Computed values

r2SCAN+rVV10 run on ScPSe3S [P-1] finished: calculated Eg^dir = 1.50 eV
HSE06 hybrid DFT run on AlIn3P4 [I-42m, No. 121] finished: calculated Eg^dir = 2.05 eV, calculated energy gap including spin-orbit interaction = 2.01 eV [experiment: AlIn3P4 (alloy, P63mc): band gap = 2.05 eV (nanostructure, 300 K, cathodoluminescence)]
r2SCAN+U run on spinel MgO4Rh2 finished: calculated Eg^dir = 1.59 eV
LAK run on Al4Rb4Si19 [R3c, No. 161] finished: calculated Eg^dir = 1.15 eV, calculated energy gap including spin-orbit interaction = 1.10 eV
HSE06 hybrid DFT run on Cu2SSe2Zr [C2/m, No. 12] finished: calculated Eg^dir = 1.10 eV, calculated energy gap including spin-orbit interaction = 1.01 eV
HSE06 hybrid DFT run on NaPu2Se6Tl3 [C2/m, No. 12] finished: calculated Eg^dir = 0.81 eV
HSE06 hybrid DFT run on C30H24CoN4O8 [P-1, No. 2] finished: calculated Eg^dir = 3.31 eV
HSE06 hybrid DFT run on LiMnInBr4 [P21/m] finished: calculated Eg^dir = 4.16 eV
r2SCAN+rVV10 run on GeKS4Y [P21, No. 4] finished: calculated Eg^dir = 2.87 eV [experiment: band gap = 3.15 eV]
HSE06 hybrid DFT run on Br6Cl4MoNb [P1, No. 1] finished: calculated Eg^dir = 1.40 eV
HSE06 hybrid DFT run on Ag2GaInS4 [I-42m, No. 121] finished: calculated Eg^dir = 1.53 eV
HSE06 hybrid DFT run on AgCuO6V2 [C2/c, No. 15] finished: calculated Eg^dir = 2.00 eV, calculated energy gap including spin-orbit interaction = 1.98 eV
mTASK run on α-Bi2O3, using the r²SCAN-relaxed structure finished: calculated Eg^dir = 3.91 eV [experiment: Bi2O3 (β, tetragonal, P-421c): band gap = 2.58 eV]
HSE06 hybrid DFT run on HfO4Ti [P21/c, No. 14] finished: calculated Eg^dir = 4.71 eV
HSE06 hybrid DFT run on HgCl2·H2O [Cmc21, No. 36] finished: calculated Eg^dir = 3.27 eV, calculated energy gap including spin-orbit interaction = 3.10 eV, calculated minimum direct band gap with spin-orbit coupling = 3.24 eV
HSE06 hybrid DFT run on GeO3Pb [R-3, No. 148] finished: calculated Eg^dir = 4.09 eV, calculated energy gap including spin-orbit interaction = 3.72 eV, calculated minimum direct band gap with spin-orbit coupling = 3.95 eV [experiment: GeO3Pb (phase not stated): optical gap = 3.94 eV (powder, nanostructure, flower-like microstructures of nanorods 100-300 nm wide, optical absorption edge)]
r2SCANh run on O5SrZr2 [Pnma, No. 62] finished: calculated Eg^dir = 5.52 eV, calculated energy gap including spin-orbit interaction = 5.49 eV, ρ = 4.91 g cm⁻³, E_compound − E_competing phases = 97 meV/atom
HSE06 hybrid DFT run on CsPo2U [P63/mmc, No. 194] finished: calculated Eg^dir = 1.24 eV
HSE06 hybrid DFT run on TaSeAt [F-43m] finished: calculated Eg^dir = 0.58 eV
HSE06 hybrid DFT run on RbNa2LiCl4 [Cmcm] finished: calculated Eg^dir = 6.56 eV, calculated energy gap including spin-orbit interaction = 6.54 eV
HSE06 hybrid DFT run on Na2O6OsRb2 [C2/m, No. 12] finished: calculated Eg^dir = 2.53 eV, calculated energy gap including spin-orbit interaction = 2.47 eV, calculated minimum direct band gap with spin-orbit coupling = 2.47 eV
r2SCAN meta-GGA run on Rb3Ca2PbF9 [P-3m1] finished: calculated Eg^dir = 5.65 eV, calculated energy gap including spin-orbit interaction = 5.02 eV
r2SCAN+U run on LiCrV(P2O7)2 [P1] finished: calculated Eg^dir = 1.25 eV
r2SCAN meta-GGA run on F6IrRu [P312, No. 149] finished: calculated Eg^dir = 0.73 eV, calculated energy gap including spin-orbit interaction = 0.53 eV
HSE06 hybrid DFT run on Ba4PuS6 [R-3c, No. 167] finished: calculated Eg^dir = 2.26 eV
HSE06 hybrid DFT run on GeV4Te4S4 [F-43m] finished: calculated Eg^dir = 0.27 eV, calculated energy gap including spin-orbit interaction = 0.23 eV
HSE06 hybrid DFT run on CaO6Sc2V [P1, No. 1] finished: calculated Eg^dir = 3.11 eV
vdW-DF3-opt2 run on α-O8P2Sr3 finished: calculated Eg^dir = 5.79 eV
HSE06 hybrid DFT run on F24Fe3Pb8 [P-1, No. 2] finished: calculated Eg^dir = 3.32 eV, calculated energy gap including spin-orbit interaction = 1.57 eV
HSE06 hybrid DFT run on Mn2Na14O9 [P-3, No. 147] finished: calculated Eg^dir = 1.97 eV
HSE06 hybrid DFT run on fresnoite-type H8N2O8V3 finished: calculated Eg^dir = 2.94 eV
HSE06 hybrid DFT run on Tl3Mg2CdF9 [P-3m1] finished: calculated Eg^dir = 5.10 eV, calculated energy gap including spin-orbit interaction = 4.89 eV, calculated minimum direct band gap with spin-orbit coupling = 4.94 eV